ramsdellite-type titanium(IV) oxide, -1.2% biaxial strain in the (100) plane
functional: PET-OMAD-S (machine-learned potential)
atomic volume: 11 Å^3/atom
measured: unstrained TiO2 (Pnma): volume = 11.43 Å³/atom (diffraction)

V2O5 (001)/tetragonal HfO2 (101) interface
functional: r2SCAN+rVV10
work of separation W_sep: 0.56 J m-2
minimum atom–atom distance between film and substrate: 2.26 angstrom
interface dipole (ID): -0.02 eV